First-principles data

r²SCAN gives TlRu(SO₄)₂ in C2/m a density of 4.79 g/cc, a formation energy ΔEcp relative to the most competing phases of 8 meV per atom and an atomisation energy per atom of 4.38 eV atom⁻¹.
RPBE gives CuAu-ordered GaAlN₂ ((001)-plane biaxial strain: -1%) a calculated smallest valence-to-conduction band gap at the same k-point of 2.550 eV.
PBE+D3 predicts that zinc blende copper(I) bromide (under 1 GPa pressure) has an average volume per atom of 22.4 A^3/atom. Experimentally, CuBr (F-43m) at ambient pressure has a volume of 23.09 Å³/atom (diffraction).
HSE06 with spin-orbit coupling gives RbMg2BiTe in I4mm a calculated bandgap energy of 1.50 eV.